Calculated properties

La$_{3}$(BO$_{3}$)S$_{3}$ (No. 2) by DFT (r2SCAN) → ε$_{∞}$ 5.25, ionic contribution to the dielectric constant 10.9, refr. index 2.29, birefringence magnitude 0.068, below-bandgap Fresnel reflectance 0.154, electronic part of the polarisability (α$_{el}$) 26.9 Å³ per formula unit
BaTi$_{6}$O$_{13}$ (barium titanium oxide) (No. 2) by DFT (r2SCAN) → ε$_{∞}$ 5.63, ionic contribution to the dielectric constant 40.5, refr. index 2.37, birefringence magnitude 0.085, below-bandgap Fresnel reflectance 0.166, electronic part of the polarisability (α$_{el}$) 33.3 Å³ per formula unit
2H-BaMnO$_{3}$ (No. 194) by hybrid DFT (HSE06) → ε$_{∞}$ 4.54, refr. index 2.13, birefringence magnitude 0.494, below-bandgap Fresnel reflectance 0.131, electronic part of the polarisability (α$_{el}$) 8.85 Å³ per formula unit
ZrSnS$_{3}$ (zirconium tin sulfide) (No. 62) by r2SCAN and r2SCAN+rVV10 → ε$_{∞}$ 8.49, ionic contribution to the dielectric constant 14.2, refr. index 2.91, birefringence magnitude 0.230, below-bandgap Fresnel reflectance 0.239, electronic part of the polarisability (α$_{el}$) 20.4 Å³ per formula unit
SrNiP2O7 (P21/c) by r2SCAN+U and HSE06 → ε$_{∞}$ 2.74, ionic contribution to the dielectric constant 4.23, refr. index 1.66, birefringence magnitude 0.021, below-bandgap Fresnel reflectance 0.061, electronic part of the polarisability (α$_{el}$) 12.1 Å³ per formula unit
Fe$_{3}$(SO$_{4}$)$_{2}$(OH)$_{5}$·2H$_{2}$O (No. 1) by hybrid DFT (HSE06) → ε$_{∞}$ 3.13, refr. index 1.77, birefringence magnitude 0.103, below-bandgap Fresnel reflectance 0.077, electronic part of the polarisability (α$_{el}$) 26.0 Å³ per formula unit; vs lab value: Fe6S4O21(H2O)9 (borgstroemite, R-3m): refractive index = 1.816 (at 589 nm, single tabulated value)
PbGe(PO$_{4}$)$_{2}$ (No. 15) by DFT (r2SCAN) → ε$_{∞}$ 3.22, ionic contribution to the dielectric constant 16.0, refr. index 1.79, birefringence magnitude 0.039, below-bandgap Fresnel reflectance 0.081, electronic part of the polarisability (α$_{el}$) 15.3 Å³ per formula unit
NaCaIrH$_{6}$ (sodium calcium iridium hydride) (No. 216) by DFT (r2SCAN) → ε$_{∞}$ 3.66, ionic contribution to the dielectric constant 4.50, refr. index 1.91, birefringence magnitude 0.000, below-bandgap Fresnel reflectance 0.098, electronic part of the polarisability (α$_{el}$) 10.4 Å³ per formula unit
In$_{2}$O(PO$_{4}$) (No. 2) by hybrid DFT (HSE06) → ε$_{∞}$ 3.80, refr. index 1.95, birefringence magnitude 0.210, below-bandgap Fresnel reflectance 0.104, electronic part of the polarisability (α$_{el}$) 11.6 Å³ per formula unit
CuTaO3 (C2/m) by DFT (r2SCAN) → ε$_{∞}$ 4.90, ionic contribution to the dielectric constant 7.91, refr. index 2.21, birefringence magnitude 0.215, below-bandgap Fresnel reflectance 0.143, electronic part of the polarisability (α$_{el}$) 9.27 Å³ per formula unit
GdScO$_{3}$ (gadolinium scandium oxide) (No. 62) by DFT (PBEsol) → ε$_{∞}$ 5.06, ionic contribution to the dielectric constant 23.0, refr. index 2.25, birefringence magnitude 0.063, below-bandgap Fresnel reflectance 0.148, electronic part of the polarisability (α$_{el}$) 8.44 Å³ per formula unit; vs lab value: GdScO3 (Pnma): refractive index = 2.17 (film, ellipsometry at 400 nm)
CdZn$_{2}$O$_{3}$ (cadmium zinc oxide) (No. 9) by DFT (r2SCAN) → ε$_{∞}$ 5.57, ionic contribution to the dielectric constant 5.19, refr. index 2.36, birefringence magnitude 0.030, below-bandgap Fresnel reflectance 0.164, electronic part of the polarisability (α$_{el}$) 11.3 Å³ per formula unit
CsBa$_{2}$Nb$_{3}$O$_{10}$ (cesium barium niobium oxide) (No. 123) by hybrid DFT (HSE06) → ε$_{∞}$ 4.14, refr. index 2.03, birefringence magnitude 0.126, below-bandgap Fresnel reflectance 0.116, electronic part of the polarisability (α$_{el}$) 30.5 Å³ per formula unit
Se$_{2}$S (No. 4) by hybrid DFT (HSE06) → ε$_{∞}$ 6.83, refr. index 2.61, birefringence magnitude 0.966, below-bandgap Fresnel reflectance 0.199, electronic part of the polarisability (α$_{el}$) 12.7 Å³ per formula unit
La2ScSbO7 (Imma) by hybrid DFT (HSE06) → ε$_{∞}$ 3.97, refr. index 1.99, birefringence magnitude 0.015, below-bandgap Fresnel reflectance 0.110, electronic part of the polarisability (α$_{el}$) 18.1 Å³ per formula unit
Sr$_{3}$Co$_{2}$O$_{4}$Cl$_{2}$ (No. 139) by r2SCAN+U and HSE06 → ε$_{∞}$ 3.87, ionic contribution to the dielectric constant 7.58, refr. index 1.97, birefringence magnitude 0.057, below-bandgap Fresnel reflectance 0.106, electronic part of the polarisability (α$_{el}$) 21.0 Å³ per formula unit
Mg$_{4}$TeSe$_{2}$S (No. 115) by hybrid DFT (HSE06) → ε$_{∞}$ 4.35, refr. index 2.09, birefringence magnitude 0.001, below-bandgap Fresnel reflectance 0.124, electronic part of the polarisability (α$_{el}$) 27.0 Å³ per formula unit
SrAg2SnSeS3 (P1) by hybrid DFT (HSE06) → ε$_{∞}$ 6.21, refr. index 2.49, birefringence magnitude 0.273, below-bandgap Fresnel reflectance 0.183, electronic part of the polarisability (α$_{el}$) 29.3 Å³ per formula unit
KAl3(SO4)2(OH)6 (R-3m) by DFT (r2SCAN) → ε$_{∞}$ 2.51, ionic contribution to the dielectric constant 3.07, refr. index 1.58, birefringence magnitude 0.023, below-bandgap Fresnel reflectance 0.051, electronic part of the polarisability (α$_{el}$) 19.5 Å³ per formula unit; vs lab value: size of the birefringence = 0.02 (alunite, single crystal, at 589 nm)
Ca$_{2}$MnTiO$_{6}$ (calcium manganese titanium oxide) (No. 14) by r2SCAN+U and HSE06 → ε$_{∞}$ 5.74, ionic contribution to the dielectric constant 39.2, refr. index 2.40, birefringence magnitude 0.014, below-bandgap Fresnel reflectance 0.169, electronic part of the polarisability (α$_{el}$) 15.7 Å³ per formula unit
GaAl3O6 (P-1) by hybrid DFT (HSE06) → ε$_{∞}$ 3.09, lowest optical phonon frequency ω$_{opt}$(Γ) 146 1/cm, highest zone-centre phonon wavenumber with the longitudinal-optical (LO) correction 915 1/cm
ErCrTeO$_{6}$ (No. 163) by hybrid DFT (HSE06) → ε$_{∞}$ 3.82, refr. index 1.95, birefringence magnitude 0.158, below-bandgap Fresnel reflectance 0.104, electronic part of the polarisability (α$_{el}$) 12.5 Å³ per formula unit
Ag$_{2}$SiF$_{8}$ (No. 12) by r2SCAN and HSE06 → ε$_{∞}$ 2.71, ionic contribution to the dielectric constant 3.83, refr. index 1.65, birefringence magnitude 0.277, below-bandgap Fresnel reflectance 0.060, electronic part of the polarisability (α$_{el}$) 12.1 Å³ per formula unit
Bi$_{6}$MoO$_{12}$ (bismuth molybdenum oxide) (No. 148) by DFT (r2SCAN) → ε$_{∞}$ 6.58, ionic contribution to the dielectric constant 70.8, refr. index 2.57, birefringence magnitude 0.029, below-bandgap Fresnel reflectance 0.193, electronic part of the polarisability (α$_{el}$) 45.4 Å³ per formula unit